Simulation summary

## Al<sub>6</sub>BAs<sub>7</sub> (R3m, #160), +0.75% (0001) biaxial strain
HSE results
unit-cell edge length a: 3.959 Å
lattice constant c: 67.55 Å
crystal density: 3.787 g/cc
mean nearest-neighbour distance: 2.381 Å
minimum distance from Al to its nearest neighbors: 2.436 Å
largest Al–ligand distance in the first coordination shell: 2.464 Å

## Ni<sub>6</sub>CoSb (P4/mmm, #123), -0.5% (110) biaxial strain
r²SCAN results
unit-cell edge length a: 3.604 Å
lattice constant c: 7.130 Å
crystal density: 9.556 g/cc
mean nearest-neighbour distance: 2.478 Å
minimum distance from Ni to its nearest neighbors: 2.458 Å
largest Ni–ligand distance in the first coordination shell: 2.613 Å

## RuIr7 (Fm-3m), Ni substituting for Ir (next to 12 Ir), 1 in 28
r²SCAN results
unit-cell edge length a: 7.655 Å
average distance from the impurity site to the 12 nearest atoms: 2.700 Å
relative change in volume per atom: -0.670 %

## Sn<sub>6</sub>AuPd<sub>3</sub> (R-3m, #166)
r²SCAN results
unit-cell edge length a: 4.419 Å
lattice constant c: 39.40 Å
crystal density: 9.184 g/cc
mean nearest-neighbour distance: 2.765 Å

## AlCuTi<sub>2</sub> (Pmmm, #47)
r²SCAN results
unit-cell edge length a: 2.870 Å
unit-cell parameter b: 3.942 Å
lattice constant c: 10.61 Å
crystal density: 5.153 g/cc
mean nearest-neighbour distance: 2.587 Å
minimum distance from Al to its nearest neighbors: 2.615 Å

## H<sub>4</sub>B<sub>2</sub>O<sub>4</sub> (P2<sub>1</sub>/c, #14)
GGA-PBE results
remark: it relaxed far from the starting structure
unit-cell edge length a: 9.034 Å
unit-cell parameter b: 7.668 Å
lattice constant c: 8.403 Å
angle between the a and c axes: 127.96 deg

## InBiO<sub>3</sub> (Pnma, #62)
r²SCAN results
unit-cell edge length a: 6.038 Å
unit-cell parameter b: 8.126 Å
lattice constant c: 5.600 Å
crystal density: 8.988 g/cc
mean nearest-neighbour distance: 2.182 Å
average distance between Bi and its 3 nearest neighbours: 2.231 Å
experimental value: a = 5.955, b = 8.386, c = 5.602 Å (diffraction, on the paper's own axes)

## Ta2NiAl3 (R-3m)
r²SCAN results
unit-cell edge length a: 5.077 Å
lattice constant c: 11.78 Å

## kullerudite (NiSe<sub>2</sub>)
r²SCAN results
unit-cell edge length a: 4.891 Å
unit-cell parameter b: 6.002 Å
lattice constant c: 3.651 Å
crystal density: 6.712 g/cc
mean nearest-neighbour distance: 2.439 Å
experimental value: a = 4.89, b = 5.96, c = 3.67 Å (X-ray powder diffraction, on the paper's own axes), density = 6.72 g/cm³ (kullerudite, calculated from X-ray cell)

## VZrHfS<sub>6</sub> (Cm, #8)
r2SCAN+D3(BJ) results
unit-cell edge length a: 13.08 Å
unit-cell parameter b: 3.590 Å
lattice constant c: 8.399 Å
crystal density: 4.487 g/cc
mean nearest-neighbour distance: 2.439 Å
lattice parameter β (conventional cell): 105.7 deg